Task: estimate the r²SCAN result for CaBr2 (space group Pnma, #62) (remark: without LO-TO splitting).
Answer: highest Γ-point phonon frequency 206 cm^-1

Task: estimate the LDA result for half-Heusler NbCoSb (remark: without LO-TO splitting).
Answer: highest Γ-point phonon frequency 237 cm^-1

Q: What does LDA give for fluorite-type LaH2 (space group Fm-3m, #225) (biaxially strained by +3% in the (001) plane) (remark: without LO-TO splitting)?
A: The highest Γ-point phonon frequency is 960 cm^-1.

Task: estimate the AM05 result for KF (space group Fm-3m) (remark: without LO-TO splitting).
Answer: highest Γ-point phonon frequency 170 cm^-1
In experiments on KF (Fm-3m), the highest zone-centre phonon is 185.8 cm⁻¹.